{"formula": "MgO₂", "sg": "Pa3̄", "case": "under biaxial strain of -4.5% in the (001) plane", "xc": "DFT-r2SCAN", "lowest optical phonon frequency at Γ (imaginary shown as negative) [cm^-1]": 207.7}
{"formula": "TaNiRuPt", "sg": "Pmmm", "xc": "DFT-r2SCAN", "volume-normalized absorption cross section of a small nanosphere in water (400–700 nm) [μm²/μm³]": 7.5, "volume-normalized absorption cross section of a small nanosphere in water (700–1350 nm) [μm²/μm³]": 2.5}
{"formula": "Cu₆CoO₈Cl", "sg": "Fm3̄m", "xc": "r2SCAN+U", "magnetization M [Bohr magnetons per atom]": 0.0}
{"formula": "rock salt ScN", "sg": "Fm3̄m", "xc": "PET-OMat-S (machine-learned potential)", "volume per atom [Å³ per atom]": 12, "measured": "volume = 11.46 Å³/atom (diffraction)"}